DFT results

Li8Te3S [Pm-3m] by DFT-LDA => harmonic average of the effective mass of holes over crystal directions 0.488 m0
VBrCl [P3m1] by r2SCAN+rVV10 => calculated minimum direct energy gap 2.42 eV
NaLiI2 [Pmn21, orthorhombic] by r²SCAN => optical permittivity ε_opt 2.86, frequency of the lowest-lying optic mode at the zone centre 17 cm⁻¹, highest zone-centre phonon wavenumber with the longitudinal-optical (LO) correction 299 cm⁻¹, mean polar phonon frequency 78 cm⁻¹
iron(II) bromide (FeBr2) [C2/m, monoclinic] by r2SCAN+U => maximum local moment m_max 3.65 μB, saturation magnetization 0.00 T, energy of the lowest non-ferromagnetic order relative to the ferromagnetic state -1 meV per magnetic atom; vs measured: FeBr2 (CdI2 type, P-3m1): ordered moment = 4.4 μB (for Fe, extrapolated to 0 K); FeBr2 (P-3m1): saturation moment per atom = 1.416 μB (in a saturating field, 4.2 K, magnetization above the metamagnetic transition at 3.15 T)
TiSi3C4 [P3m1, trigonal] by DFT-LDA => harmonic average of the effective mass of holes over crystal directions 0.745 m0
NaOCN [R3m] by r²SCAN => optical permittivity ε_opt 2.14, frequency of the lowest-lying optic mode at the zone centre 123 cm⁻¹, highest zone-centre phonon wavenumber with the longitudinal-optical (LO) correction 2342 cm⁻¹
In2CrF4 [C2/m] by r2SCAN+U => density 4.30 g/cc, decomposition energy (negative if stable) 94 meV per atom
Pd2AgCd [I4/mmm, tetragonal] by GGA-PBEsol => density 11.25 g/cc, density of states at the Fermi energy 0.25 per eV per atom
sillenite bismuth silicon oxide by r²SCAN => heat of formation -1.5 eV atom⁻¹
SrCa2As2 [P-3m1, trigonal] by r²SCAN => density 3.45 g/cc, decomposition energy (negative if stable) -41 meV per atom, cohesive energy 3.74 eV atom⁻¹
sodium sulfate (Na2SO4) [P-3m1, trigonal] by r2SCAN+rVV10 => calculated energy gap 6.0 eV
lanthanum scandate (LaScO3) [P-6m2, hexagonal], at 1.5 GPa by GGA-PBEsol => lowest zone-center optical phonon frequency (negative if imaginary) 117.5 cm⁻¹, mean κ_lat (T = 300 K) 10.69 W m⁻¹ K⁻¹, lattice thermal conductivity perpendicular to the c axis at 300 K 9.328 W m⁻¹ K⁻¹, κ_ph ∥ c at 300 K 13.43 W m⁻¹ K⁻¹, mean κ_lat of the monoisotopic crystal at T = 300 K 10.70 W m⁻¹ K⁻¹
Ba3Ge4Te [I4/mcm], temperature: 300 by Boltzmann equation in PET-MAD, on a structure that the potential relaxed and DFT didn't => mean LTC at 300 K (phonon Boltzmann equation, machine-learned force field) 0.84 W m⁻¹ K⁻¹, lattice thermal conductivity along the most conductive direction at 300 K from the Boltzmann transport equation with a machine-learned potential 1.15 W m⁻¹ K⁻¹, min. principal κ_L (300 K, BTE, MLIP) 0.69 W m⁻¹ K⁻¹, ratio of largest to smallest principal lattice thermal conductivity at 300 K from the phonon Boltzmann equation with a machine-learnt potential 1.68, mean phonon thermal conductivity κ_ph at 300 K for isotopically pure material (Boltzmann transport, machine-learned force field) 0.85 W m⁻¹ K⁻¹, mode-averaged relative phonon linewidth ⟨Γ/ω⟩ (MLFF + BTE, 300 K) 3.5 %
YPt4Si2 [P42/mnm, tetragonal] by GGA-PBE => magnetization M 0.0 μ_B/atom
layer of InP 1.4 micrometers thick with 2 × 10¹⁶ dopants per cubic centimeter by band-to-band tunnelling in the simulated diode, from HSE06-matched PBE bands => tunneling current density at breakdown (log10) -10.5 A/cm²
Tl3W2Cl9 [R3m] by r2SCAN+U => volume per atom 27 Å3/atom
HfTi2H4 [Fd-3m, cubic] by r²SCAN => magnetization M 0.0 μ_B/atom
B1 scandium antimonide by r²SCAN => electron-phonon coupling constant λ 0.093, electronic MFP λ_e (T = 300 K) 31.14 nm
Li2MgIn [Fm-3m, cubic] by DFT-LDA => D(E) averaged from about 0.2 eV below to about 0.2 eV above E_F 0.294 states/eV per atom, average Fermi velocity 10.00 10⁵ m/s, modulus of rigidity (Hill average) 25.58 GPa, VRH Young's modulus 62.27 GPa, elastic stiffness c11 49.80 GPa, elastic stiffness c12 30.19 GPa
NiTi2S4 [C2/m], (103) surface by r2SCAN+rVV10 => surface formation energy 0.7 J/m²
Au2AgSn [P-6m2, hexagonal] by GGA-PBEsol (remark: doubtful) => cell parameter a 4.214 Å, c 5.498 Å, average nearest-neighbor distance ⟨d_NN⟩ 2.754 Å
GaBP2 [P-4m2, tetragonal], -0.5% biaxial strain in the (001) plane by GGA-PBEsol => modulus of rigidity (Hill average) 84.45 GPa, VRH Young's modulus 205.6 GPa, elastic stiffness c11 242.5 GPa, elastic stiffness c12 36.77 GPa, elastic stiffness c13 74.86 GPa
LaAcO2Te [Cmmm, orthorhombic] by r²SCAN => volume per atom 24 Å3/atom
Sc2SeS2 [C2/m, monoclinic] by HSE => volume per atom 22 Å3/atom